mBJ run on KCu3S2 (C2/m), on the r2SCAN structure finished: calculated energy gap = 1.37 eV [lab value: band gap = 1.46 eV (powder, UV-vis absorption)]
HSE06 run on 2H-BaNiO3 (P63/mmc) finished: calculated energy gap = 3.25 eV
HSEsol run on InGa2P3 (I-4m2), +3% biaxial strain in the (001) plane finished: calculated energy gap = 1.61 eV
LMBJ run on rhombohedral HfPbS3 (#160) finished: calculated energy gap = 1.48 eV